* Ti5InSb2 (titanium indium antimonide) [I4/mcm, tetragonal]: r²SCAN unscreened Drude plasma energy 2.09 eV, minimum Drude plasma frequency over polarization directions 1.32 eV, lowest plasmon frequency 17.00 eV, solar absorptance of an opaque sample 47 %, daylight transmittance of a 10 nm film 31 %, width of the hyperbolic region 0.00 eV
* PbVI4 (lead vanadium iodide) [C2/m, monoclinic]: r²SCAN+U+rVV10 ionisation energy I of the free-standing layer 5.82 eV, monolayer electron affinity χ 3.18 eV, single-layer total magnetization 3 μB per formula unit, monolayer thickness excluding van der Waals radii 3.60 Å, stacking period per layer in the parent crystal 6.90 Å, shortest distance between atoms in adjacent layers 4.08 Å
* B1 Li3 O8 P2 [P-1, triclinic]: r²SCAN ΔE_hull 12 meV per atom, E_coh 5.42 eV/atom, volumetric mass density 2.64 g cm⁻³ [experiment: density = 2.637 g/cm³ (triclinic, X-ray density)]
* Ba-Mg compound Ba2Mg17 [R-3m, rhombohedral], neutral missing Ba atom (v_Ba), 38-site supercell: GGA-PBEsol average DOS within approximately ±0.4 eV of the Fermi level 0.514 states/eV per atom
* monoclinic HfO2 [P21/c], Sr on Hf's site next to Zr on Hf's site: HSE (remark: the host may rearrange around Sr_Hf–Zr_Hf(+1); the host may rearrange around Sr_Hf(+1)) E_b for (Sr_Hf–Zr_Hf)^• formed from Sr_Hf^• + Zr_Hf^× (> 0 is attractive) -0.32 eV
* Mg1 Se1 Te1 Zn1 [R3m, rhombohedral], -0.8% (0001) biaxial strain: HSE theoretical lowest direct bandgap 2.480 eV
* Cs1 O8 P2 W1 [C2/m, monoclinic]: r²SCAN+U EFG V_zz (P) -5.41 ×10²¹ V/m², P-site field-gradient asymmetry parameter 0.08
* KCu2TaSe4 (potassium copper tantalum selenide) [Ama2, orthorhombic]: r²SCAN volumetric mass density 5.24 g cm⁻³, E_hull (compound itself excluded from the hull) -1 meV per atom, E_coh 4.20 eV/atom
* ordered Cd0.8Zn0.2S [P6_3mc, hexagonal]: r²SCAN mean atomic volume 24.2 Å³ per atom
* S2 Sb1 Sr4 [Cmcm, orthorhombic]: r²SCAN+rVV10 EFG V_zz (Sb) -15.3 ×10²¹ V/m², Sb-site field-gradient asymmetry parameter 0.57, size of the Sb NMR quadrupolar coupling C_Q 200 MHz, highest nuclear quadrupole resonance frequency of antimony 56.9 MHz, EFG V_zz (S) 1.26 ×10²¹ V/m², S-site field-gradient asymmetry parameter 0.38
* Y6Mg5Zn [Cmmm]: r²SCAN 4d-projected local density of states at the Fermi level per eV per yttrium atom 1.73, 3d-projected local density of states at the Fermi level per eV per zinc atom 0.029
* BaFe2C2 [I4/mmm], +3% biaxial strain in the (001) plane, other dimensions held: HSE lowest q = 0 optical phonon frequency ν_opt (minus sign if imaginary) 80.26 cm-1
* ordered Ga0.25Al0.75P [P3m1, trigonal], temperature: 300, grain: 20: r²SCAN+rVV10 phonon thermal conductivity κ_ph in the direction where it is highest, from the Boltzmann equation with r2SCAN at room temperature 64.55 W m⁻¹ K⁻¹, isotopically pure average lattice thermal conductivity at room temperature (r2SCAN, BTE) 56.41 W m⁻¹ K⁻¹, relative weight of four-phonon processes in the scattering of heat-conducting phonons at room temperature (r2SCAN Boltzmann transport) 7.2 %, phonon mean-free-path at a normalised accumulated thermal conductivity of 0.5 at room temperature (Peierls–Boltzmann equation, r²SCAN) 280.1 nm, aa component of the lattice thermal conductivity tensor at room temperature (BTE with r2SCAN force constants) 64.55 W m⁻¹ K⁻¹, BTE-calculated b-direction phonon thermal conductivity κ_ph at room temperature in r2SCAN 64.55 W m⁻¹ K⁻¹
* gamma′-NbCo3: r²SCAN unscreened Drude plasma energy 4.33 eV, lowest plasmon frequency 10.11 eV, solar absorptance of an opaque sample 38 %, daylight transmittance of a 10 nm film 8 %, average imaginary part of the interband relative permittivity (800–2500 nm) 24
* Li-Ag-Sn compound Li3Ag3Sn [P6_3/m, hexagonal], (12-30) slab: r²SCAN+rVV10 E_surf 0.91 J m⁻²
* Y-Mg-Pd compound YMg11Pd [C2/m, monoclinic], (001) slab, 2 Mg termination above 2 Mg and MgPd: r²SCAN E_vac − E_F 3.49 eV
* Li8PbO6 (lithium lead oxide) [R-3, rhombohedral], Li on the Pb site (Li_Pb), growth conditions giving the lowest defect formation energy: r²SCAN with HSE06 band edges formation energy for E_F in the middle of the band gap 3.09 eV
* B1 CdO: vdW-DF2 average DOS within approximately ±0.4 eV of the Fermi level 0.408 states/eV per atom, VRH shear modulus G 42.58 GPa, polycrystalline Young's modulus (Hill) 113.4 GPa, Poisson's ratio ν_H in the Hill approximation 0.331, longitudinal acoustic velocity (polycrystalline average) 4.798 km/s, shear sound speed (polycrystalline) 2.410 km/s
* Zr3NiRh2 [Cmmm]: r²SCAN plasma energy 5.41 eV, v_F,rms 4.43 ×10⁵ m/s, ρ·λ 7.94 ×10⁻¹⁶ Ω m², smallest principal plasma frequency 4.88 eV, largest principal plasma frequency 5.86 eV, ρλ product along the best axis 6.90 ×10⁻¹⁶ Ω m²
* Mg-Ti-Rh-Al compound MgTiRhAl [F-43m, cubic]: r²SCAN per-axis rms displacement of Mg atoms from equilibrium at 0 K 0.054 Å, per-axis rms displacement of Ti atoms from equilibrium at 0 K 0.041 Å, per-axis rms displacement of Rh atoms from equilibrium at 0 K 0.036 Å, per-axis rms displacement of Al atoms from equilibrium at 0 K 0.050 Å
* PdRh2Te6 (palladium rhodium telluride) [P-31m, trigonal]: r²SCAN+rVV10 4d-projected local density of states at the Fermi level per eV per palladium atom 0.13, 4d-projected local density of states at the Fermi level per eV per rhodium atom 0.28, 5s-projected local density of states at the Fermi level per eV per tellurium atom 0.015, 5p-projected local density of states at the Fermi level per eV per tellurium atom 0.45
* Ba2ZrTiO6 (barium zirconium titanium oxide) [Fm-3m, cubic]: HSE theoretical energy band gap 3.87 eV [experiment: Ba2ZrTiO6 (alloy, Pm-3m): band gap = 3.3 eV (diffuse reflectance)]
* W [Pm-3n], -0.75% biaxial strain in the (001) plane: HSE mean atomic volume 15.9 Å³ per atom [experiment: unstrained W (Pm-3n): volume = 16.42 Å³/atom (diffraction)]
* Al3GaS3Se3 [R3]: SevenNet-l3i5 (machine-learned potential) VRH shear modulus G 31.47 GPa, polycrystalline Young's modulus (Hill) 84.00 GPa, stiffness matrix element C11 134.2 GPa, stiffness matrix element C12 68.60 GPa, stiffness matrix element C13 52.74 GPa, stiffness matrix element C33 146.2 GPa